Calculated properties

Y3CeK4Se8 in R-3m by r²SCAN+rVV10 => magnetic polarization J 0.025 T
V4Si2N in Pbam by DFT-r2SCAN => magnetic polarization J 0.034 T, spin polarisation at the Fermi level 6 %
AgLa4N2 in Cmcm by DFT-r2SCAN => magnetic polarization J 0.062 T, spin polarisation at the Fermi level 22 %
MgScYLa in F-43m by DFT-r2SCAN => magnetic polarization J 0.026 T, spin polarisation at the Fermi level 34 %
Co3FeTi4 in P4/mmm by DFT-r2SCAN => magnetic polarization J 0.30 T, spin polarisation at the Fermi level 62 %
MnNp3N6 in Cmc21 by DFT-r2SCAN => magnetic polarization J 0.86 T, spin polarisation at the Fermi level 100 %
SnGa6Sr12 in Im-3 by DFT-r2SCAN => magnetic polarization J 0.074 T, spin polarisation at the Fermi level 55 %
CrFeCuO4 in P4122 by r²SCAN+U => magnetic polarization J 0.88 T
Sr8Sn2Si in C2/m by DFT-r2SCAN => magnetic polarization J 0.10 T, spin polarisation at the Fermi level 71 %
NpAg2CaS4 in I-4m2 by DFT-r2SCAN => magnetic polarization J 0.20 T
PuYK2S4 in P2/m by r²SCAN+rVV10 => magnetic polarization J 0.28 T
ReLi6O6 in P-1 by DFT-r2SCAN => magnetic polarization J 0.096 T
Li2PbUCl8 in P-1 by r²SCAN+U => magnetic polarization J 0.067 T
FeTi3Sn2(PO4)6 in P1 by r²SCAN+U => magnetic polarization J 0.099 T
SnAgPu in P63/mmc by DFT-r2SCAN => magnetic polarization J 0.95 T, spin polarisation at the Fermi level 71 %
Pd6MnMg in I4mm by DFT-r2SCAN => magnetic polarization J 0.51 T, spin polarisation at the Fermi level -39 %
IrRhCo4 in F-43m by DFT-r2SCAN => magnetic polarization J 1.56 T, spin polarisation at the Fermi level -63 %
Cd2ULaSb2O2 in P4mm by DFT-r2SCAN => magnetic polarization J 0.19 T
TaMnTe4 in C2/m by r²SCAN+rVV10 => magnetic polarization J 0.28 T, spin polarisation at the Fermi level 60 %
URb2F6 in Immm by r²SCAN+U => magnetic polarization J 0.14 T
GaIrFe4 in P4/mmm by DFT-r2SCAN => magnetic polarization J 1.79 T, spin polarisation at the Fermi level -33 %
AgCuF5 in C2/m by r²SCAN+U+rVV10 => magnetic polarization J 0.12 T
NaNpO3 in Cc by DFT-r2SCAN => magnetic polarization J 0.33 T
Th2Ni17-type Fe17Lu2 by DFT-r2SCAN => magnetic polarization J 1.95 T, spin polarisation at the Fermi level -47 %; vs experiment: saturation magnetisation = 1.6 T (Th2Ni17 type, 4.2 K)
Ir5La8Ba in C2/m by DFT-r2SCAN => magnetic polarization J 0.009 T, spin polarisation at the Fermi level 0.0 %
NiCu3Cs2F10 in P-1 by r²SCAN+U => magnetic polarization J 0.047 T
Cu3Pt4Fe in P4/mmm by DFT-r2SCAN => magnetic polarization J 0.45 T, spin polarisation at the Fermi level 15 %
HfTa3Fe8 in R3m by DFT-r2SCAN => magnetic polarization J 1.13 T, spin polarisation at the Fermi level 33 %
PuCuH2Cl8 in P-1 by r²SCAN+U+rVV10 => magnetic polarization J 0.13 T
ThEuSi2O7 in C2 by DFT-r2SCAN => magnetic polarization J 0.51 T
hexagonal Fe2P by DFT-r2SCAN => magnetic polarization J 1.11 T, spin polarisation at the Fermi level -62 %; vs experiment: saturation moment per atom = 0.9567 μB (hexagonal Fe2P type, magnetisation)
FePuH5 in Immm by DFT-r2SCAN => magnetic polarization J 0.91 T, spin polarisation at the Fermi level 82 %